Simulation summary

[r2SCAN with spin–orbit coupling] BiMnInO₆ (space group P3̄1c): MAE density = 0.20 MJ/m³, E_MAE = 0.13 meV per magnetic atom
[HSE12s] 4H-Ag (space group P63/mmc), -3% uniaxial strain along [0001]: calculated bandgap = 0.00 eV [experimental value: unstrained Ag (Fm-3m): band gap = 0 eV (a metal, no gap)]